Computed values

| Formula | Symmetry | Case | Functional | Result | measured |
|---|---|---|---|---|---|
| WC-type MoP | - | +1.5% equibiaxial strain in (112̄0) | LDA | frequency of the lowest Γ-point optical mode (negative values denote imaginary frequencies) 400.8 cm-1 | - |
| monoclinic Al₂V₃Ti₂ | No. 12 | - | r²SCAN | formation energy from the elements -0.26 eV atom⁻¹ | - |
| triclinic C₁₀H₆Cl₂N₂S₂ | No. 2 | under an applied pressure of 1 GPa | r²SCAN+D3(BJ) | maximum first-shell N–neighbour separation r_max 1.374 Å | - |
| β-YSF | - | - | r²SCAN+rVV10 | mean atomic volume 19.6 Å3/atom | volume = 19.75 Å³/atom (diffraction) |
| Sr2Au6ZnSn | C2/m | - | r²SCAN | shortest Au–Zn bond length 2.58 Å; shortest Au–Sn bond length 2.76 Å; shortest Sr–Au bond length 3.27 Å | - |
| brownmillerite Fe₂Sr₂O₅ | No. 46 | (100) surface plane | r²SCAN | surface formation energy 1.28 J/m^2 | - |
| SrMg₂Bi₂(101̄1)/AgCl(110) | - | - | r²SCAN+rVV10 | ideal work of separation (W_sep) 1.10 J/m^2; shortest nearest-neighbour distance across the interface 2.43 Å; interface dipole (ID) -1.01 eV | - |
| CaSn2Se3 | P-3m1 | - | PET-MAD-S 1.6 (machine-learned potential) | polycrystalline shear modulus in the Voigt-Reuss-Hill approximation 28.47 GPa; VRH-averaged elastic modulus E 72.12 GPa; c11 85.33 GPa; c12 27.94 GPa; c13 39.71 GPa; c33 78.64 GPa | - |